Calculated properties

Compound	Space group	System	measured	Functional	Remark	Result
trigonal InLuY₂Mg₂	P3̄m1	-1.5% isotropic strain within the (0001) plane	-	DFT-r2SCAN	-	lowest ω_opt(Γ) (< 0 if imaginary) 78.64 cm^-1
triclinic Mo₄FeSr₅O₁₅	P1	-	-	r2SCAN+U	-	stiffness matrix element C11 273 GPa; stiffness matrix element C12 114 GPa; stiffness matrix element C13 109 GPa; stiffness matrix element C22 276 GPa; stiffness matrix element C23 121 GPa; stiffness matrix element C33 281 GPa
rhombohedral CuYF₆	R3̄	-	-	DFT-r2SCAN	-	Y RMS displacement per axis at 298 K 0.094 Å; Cu RMS displacement per axis at 298 K 0.084 Å; F RMS displacement per axis at 298 K 0.128 Å
cubic InBiBa₂O₆	Fm3̄m	holes	-	HSE06 with spin–orbit coupling	-	peak relaxation-time-normalized power factor at 900 K 100 ×10¹⁰ W/(m K² s)
cubic Al₄Pt₁₃Y₆	Im3̄m	(100) slab, 4 Pt termination above Y and, on the other side, Y₄Pt₅ termination above 4 Pt	-	DFT-r2SCAN	-	average surface energy 1.63 J/m²; isotropic part of the mean tensile surface stress 0.8 N/m
tetragonal TaPtNiO₆	P4₂nm	-	-	r2SCAN+U	-	formation enthalpy -1.73 eV per atom
CeTcAsN	P4/nmm	-	-	DFT-r2SCAN	-	ε_2 at 0.5 eV excluding the intraband (Drude) term 19; ε_2 at 0.75 eV excluding the intraband (Drude) term 19; ε_2 at 1 eV excluding the intraband (Drude) term 21; ε_2 at 1.25 eV excluding the intraband (Drude) term 22; ε_2 at 1.5 eV excluding the intraband (Drude) term 15; ε_2 at 2 eV excluding the intraband (Drude) term 16
hexagonal BeCu₄Y	P6̄m2	-	-	DFT-r2SCAN	-	formation enthalpy -0.17 eV per atom
tetragonal Ru₂SmSi₂	I4/mmm	-	-	DFT-r2SCAN	-	shortest Ru–Si bond length 2.37 Å; shortest Sm–Ru bond length 3.20 Å
orthorhombic InSbTe₂	Imma	-	-	DFT-PBEsol	-	mean atomic volume 30.2 Å³ per atom
rhombohedral Sn₂Mn₃	R3̄m	-	-	DFT-r2SCAN	-	shear modulus 46.1 GPa; Young's modulus (Y) 105 GPa; Poisson's ratio ν 0.13; D_calc 7.10 g/cm3; bulk modulus B 47.7 GPa; universal elastic anisotropy (A_U) 0.08
Sr2LuRuO6	P21/c	-	ordered moment = 2.1 μB (for Ru, by neutron diffraction)	DFT-r2SCAN	-	maximum magnetic moment on an individual atom 1.59 Bohr magnetons; net magnetization 0.00 T
monoclinic SrClI	C2/m	-	-	BEEF-vdW	-	mean atomic volume 39.1 Å³ per atom
MnIn2Br6Cl2	C2/m	-	-	r2SCAN+U+rVV10	-	principal EFG component V_zz at the Mn site 0.25 ×10²¹ V/m²; EFG asymmetry (Mn) 0.31; Mn quadrupolar coupling magnitude 2.03 MHz; highest Mn NQR frequency 0.597 MHz; principal EFG component V_zz at the In site -7.96 ×10²¹ V/m²; EFG asymmetry (In) 0.50
orthorhombic Te₂SeO₇	Pmn2₁	nitrogen atom occupying an oxygen lattice site, Wyckoff site 4b, x = 0.16, y = 0.43, z = 0.24, at equilibrium with the host's decomposition phases	-	r2SCAN+rVV10 with HSE06 band edges	-	defect formation energy of the +3 charge state for E_F at the valence band edge 0.17 eV; defect formation energy of the +2 charge state for E_F at the valence band edge 1.06 eV; defect formation energy of the -1 charge state for E_F at the valence band edge 5.83 eV
alpha-CaF₂	-	hydrogen interstitial defect adjacent to a fluorine monovacancy	-	DFT-HSE06	the atom fills the vacancy	binding energy (n-type limit, E_F = E_c, > 0 is attractive) -0.39 eV; binding energy (neutral defects, > 0 is attractive) 4.27 eV
bismuth (0001)/β-YF3-type yttrium fluoride (010) interface	-	-	-	r2SCAN+rVV10	this method failed a lab check: a work of adhesion's change between two substrates	ideal work of separation 0.21 J/m²; W_ad (capped at 2γ_metal) 0.21 J/m²; Young–Dupré contact angle 110 °
tetragonal GaCo₂Nb₂Sb	I4̄2d	-	-	DFT-r2SCAN	doubtful	average electron effective mass 0.30 mₑ
FeCuAl2	P4/mmm	-	-	DFT-r2SCAN	-	average Bader charge of Fe -2.14 e; average Bader charge of Cu -1.26 e; average Bader charge of Al 1.70 e
rhombohedral ordered Ga₀.₇₅Al₀.₂₅P	R3m	-2.4% uniaxial deformation along [0001]	-	GFN1-xTB (tight binding)	-	mean atomic volume 21.9 Å³ per atom
V(OH)F	P212121	-	-	r2SCAN+U	-	principal EFG component V_zz at the V site -3.45 ×10²¹ V/m²; EFG asymmetry (V) 0.90; V quadrupolar coupling magnitude 4.34 MHz; highest V NQR frequency 0.850 MHz; principal EFG component V_zz at the O site 10.1 ×10²¹ V/m²; EFG asymmetry (O) 0.22
monoclinic VRb₂SeS₂	C2/m	-	-	r2SCAN+rVV10	-	principal EFG component V_zz at the V site 6.06 ×10²¹ V/m²; EFG asymmetry (V) 0.54; V quadrupolar coupling magnitude 7.62 MHz; highest V NQR frequency 1.58 MHz; principal EFG component V_zz at the Se site -3.57 ×10²¹ V/m²; EFG asymmetry (Se) 0.54
orthorhombic ThCuRbSe₃	Cmcm	-	-	DFT-HSE06	-	theoretical minimum direct band gap 2.60 eV; theoretical electronic band gap E_g with SOC included 2.48 eV; theoretical direct band gap with SOC 2.57 eV
triclinic C₁₆H₁₆CdN₆O₈	P1̄	-	-	r2SCAN+rVV10	-	in-plane m_e* 12 mₑ; electron density-of-states effective mass 11 mₑ; effective density of states in the conduction band at 300 K 8.7e+20 per cm³; E_CB2 − E_CB1 0.17 eV; hole eff. mass 25 mₑ; effective hole mass in the layer plane 23 mₑ
rhombohedral NiBiO₃	R3	-	-	r2SCAN+U	-	u_rms of Bi along c at 298 K 0.073 Å; √⟨u_⊥c²⟩ of Bi at 298 K 0.068 Å; u_rms of Ni along c at 298 K 0.076 Å; √⟨u_⊥c²⟩ of Ni at 298 K 0.069 Å; u_rms of O along c at 298 K 0.090 Å; √⟨u_⊥c²⟩ of O at 298 K 0.082 Å
TiO₂-II	Pbcn	+2.4% uniaxial deformation along [010]	TiO2 (Pbcn): band gap = 3.18 eV (powder, nanostructure, valence-loss EELS and UV-VIS diffuse reflectance)	PBEsol+U	-	theoretical bandgap energy 2.62 eV
monoclinic NpCs₂Br₈	C2/m	-	-	r2SCAN+rVV10	-	in-plane m_e* 5.1 mₑ; electron density-of-states effective mass 5.5 mₑ; effective density of states in the conduction band at 300 K 3.3e+20 per cm³; spacing of the two lowest conduction bands in the spin channel of the CBM 0.04 eV; exchange splitting between the conduction band minima of the two spin channels 0.63 eV; hole eff. mass 6.2 mₑ
BiSc3(BO3)4	R32	electrons	-	HSE06 with spin–orbit coupling	-	S at carrier concentration 1e+18 cm⁻³ and T = 900 K -779 μV/K; S at carrier concentration 1e+19 cm⁻³ and T = 900 K -581 μV/K; S at carrier concentration 1e+20 cm⁻³ and T = 900 K -382 μV/K; S at carrier concentration 1e+21 cm⁻³ and T = 900 K -182 μV/K
rhombohedral Zr₄CaSe₈	R3̄m	-	-	r2SCAN+rVV10	-	maximum ρλ over the transport axes 125 ×10⁻¹⁶ Ω m²
monoclinic SnBaS₂	Pm	-	SnBaS2 (monoclinic, P21/c): band gap = 2.4 eV	DFT-HSE06	-	theoretical bandgap energy 1.26 eV
monoclinic ordered Sc₃SbTe₀.₅Se₁.₅	C2/m	-	-	DFT-r2SCAN	-	mean Bader atomic volume of scandium 12.0 Å3; mean Bader atomic volume of antimony 36.9 Å3; mean Bader atomic volume of tellurium 36.8 Å3; mean Bader atomic volume of selenium 30.5 Å3
AlN	-	magnesium atom occupying an aluminum lattice site	AlN (P63mc): defect level above the valence band = 630 meV, or 0.63 eV (for Mg, acceptor, activation energy)	DFT-r2SCAN	-	(1-/0) level relative to the valence band maximum 0.29 eV